According to G0W0 from HSE06, trigonal Cs3Sb2Br9 [P-3m1, trigonal] (on the r2SCAN+rVV10 structure) has a calculated energy gap of 3.36 eV. Experiment gives it an optical gap of 2.52 eV (powder, absorption edge).
According to HSE06 hybrid DFT, tetragonal NiBa2Ge2O7 [P-42_1m, tetragonal] has a calculated energy gap of 3.52 eV.
According to HSE06 hybrid DFT, monoclinic AlGa3N3Sb [Cm, monoclinic] (remark: doubtful) has a calculated energy gap of 0.28 eV.
At the HSE06 hybrid DFT level, rhombohedral Nb5TaC3 [R3, rhombohedral] shows a calculated energy gap of 0.00 eV.
At the r2SCAN+rVV10 level, Cs2GaSb2 [Pnma] shows a calculated energy gap of 1.17 eV.
At the HSE06 hybrid DFT level, rhombohedral Mn2CdMgTe4 [R3m, rhombohedral] (remark: not the ground state) shows a calculated energy gap of 1.90 eV.
According to r2SCAN meta-GGA, rhombohedral Be3Cd4S6Se [R3m, rhombohedral] has a calculated energy gap of 1.89 eV.
At the r2SCAN meta-GGA level, rhombohedral ZrHf2Mg2H10 [R-3m, rhombohedral] shows a calculated energy gap of 0.00 eV.
According to r2SCAN+SOC, the (001) surface of NbMo2 [I4/mmm] (9.5 Å film) has a calculated energy gap of 0.00 eV.
According to OFR2, rhombohedral Bi2Se3 [R-3m, rhombohedral] has a calculated energy gap of 0.46 eV. As measured, it has a band gap of 0.28 eV (tetradymite type).
At the TASK level, tetragonal ZnCdMg2Se4 [I-42m, tetragonal] shows a calculated energy gap of 3.34 eV.
According to HSE06 hybrid DFT, monoclinic AuAg2Ta3 [C2/m, monoclinic] has a calculated energy gap of 0.00 eV.